First-principles data

formula & space group & case & theory & atomic volume [Å³ per atom] & experiment \\
\hline
ScAu3 & Pmmn & - & r2SCAN meta-GGA & 17.9 & - \\
HgPb3S2Se2 & No. 25 & - & PET-OMat-S (machine-learned potential) & 28.4 & - \\
ZnIr2Se4 & No. 227 & - & r2SCAN meta-GGA & 20.7 & - \\
TaSe2H & No. 160 & - & SCAN+rVV10 & 17.0 & - \\
BaMg2Ga4Al & No. 166 & - & r2SCAN meta-GGA & 22.6 & - \\
GeBi2Se4 & R-3m & at 1.5 GPa & optB86b-vdW & 26.1 & - \\
TlGaSnSe3 & No. 63 & - & r²SCAN+rVV10 & 27.9 & - \\
CaZrSi6O15·2H2O & No. 12 & - & r2SCAN meta-GGA & 12.9 & - \\
Mn3(SeO3)3·H2O & No. 2 & - & r²SCAN+U & 14.2 & volume 14.10 Å³/atom (diffraction) \\
L12 Mn3Ge & No. 221 & - & DFT (PBEsol) & 11.6 & - \\
V5S8 & C2/m & - & r2SCAN meta-GGA & 17.5 & - \\
In3AlAs2Sb2 & No. 35 & +1% [010] uniaxial strain & r2SCAN meta-GGA & 30.3 & - \\